Simulation summary

r2SCAN + spin-orbit coupling run on trigonal HfSeS (space group P3m1, No. 156) (remark: The undoped crystal's own electrons and holes change the coefficient by 10 μV/K or more up to 10¹⁸ per cm³ at 900 K, and the second set's often at heavier doping and lower temperature too. Those values hang on the gap, and on giving electrons and holes the same relaxation time. r2SCAN usually makes a gap too narrow. HSE06 gives these bands a gap of 1.28 eV) finished: undoped thermopower at 600 K with ∇T along a = 23 uV/K, undoped thermopower at 900 K with ∇T along a = -62 uV/K, Sc (undoped, 600 K) = 286 uV/K, Sc (undoped, 900 K) = 372 uV/K
HSE06 + spin-orbit coupling run on orthorhombic InPO₄ (space group Pnma, No. 62), positive charge carriers (holes) finished: absolute Seebeck coefficient S(T = 600 K) at doping level N = 1e+18 cm⁻³ = 762 uV/K, absolute Seebeck coefficient S(T = 600 K) at doping level N = 1e+19 cm⁻³ = 563 uV/K, absolute Seebeck coefficient S(T = 600 K) at doping level N = 1e+20 cm⁻³ = 366 uV/K, absolute Seebeck coefficient S(T = 600 K) at doping level N = 1e+21 cm⁻³ = 174 uV/K
DFT-r2SCAN run on Cu2CdSnSeS3 (space group Cm) finished: minimum copper–sulfur bond distance d_min = 2.29 angstrom, minimum tin–sulfur bond distance d_min = 2.45 angstrom, minimum copper–selenium bond distance d_min = 2.46 angstrom, minimum cadmium–sulfur bond distance d_min = 2.55 angstrom
r2SCAN+rVV10 run on Fr2NaSbCl6 (space group Fm-3m), 121Sb Mössbauer spectrum finished: chemical isomer shift of antimony with respect to InSb = -10.94 mm/s, e²qQ for Sb = 0.00 mm/s
HSE06 + spin-orbit coupling run on orthorhombic GaBF₄ (space group Pnma, No. 62), n-type conduction finished: (PF/τ)_max (300 K) = 8.0 ×10¹⁰ W/(m K² s), (PF/τ)_max (600 K) = 25 ×10¹⁰ W/(m K² s), (PF/τ)_max (900 K) = 41 ×10¹⁰ W/(m K² s)
r2SCAN+rVV10 run on α-Hg₃S₂Cl₂ (space group I2₁3, No. 199), at 300 K finished: median mean free path Λ of thermal energy carriers = 29 nm, median group speed of heat-conducting phonon modes = 1.1 km s⁻¹, median τ of heat-carrying phonons = 25 ps
r2SCAN+rVV10 run on tetragonal Hf₂NbTc₃ (space group P4/mmm, No. 123) finished: calculated energy band gap = 0.0 eV
DFT-r2SCAN run on orthorhombic Cr₄Rh₃Pt (space group Pmma, No. 51) finished: Cr 3d PDOS per atom integrated over occupied states = 4.9, band center ε_3d − EF of occupied Cr states = -2.09 eV, Rh 4d PDOS per atom integrated over occupied states = 8.3, band center ε_4d − EF of occupied Rh states = -2.89 eV, Pt 5d PDOS per atom integrated over occupied states = 8.9, band center ε_5d − EF of occupied Pt states = -4.12 eV
DFT-r2SCAN run on orthorhombic YAgGa (space group Imm2, No. 44) finished: 4d-projected local density of states at the Fermi level per eV per yttrium atom = 0.68, 4d-projected local density of states at the Fermi level per eV per silver atom = 0.042, 4s-projected local density of states at the Fermi level per eV per gallium atom = 0.014, 4p-projected local density of states at the Fermi level per eV per gallium atom = 0.18
r2SCAN+rVV10 run on Fm-3m Al(111) on Pm-3m Ca3BiN(110), fit 2 finished: minimum atom–atom distance between film and substrate = 2.93 angstrom, interface dipole potential step ΔV = 1.85 eV
r2SCAN, for the best-conducting or the mean polarisation run on tetragonal Li₂Cu₃ (space group I4/mmm, No. 139) finished: Epl of the lowest plasmon mode (best-conducting or average polarization) = 10.09 eV
DFT-HSE06 run on Sr2Cu2ZnO2S2 (space group I4/mmm) finished: calculated energy band gap = 2.3 eV; vs experiment: band gap = 2.7 eV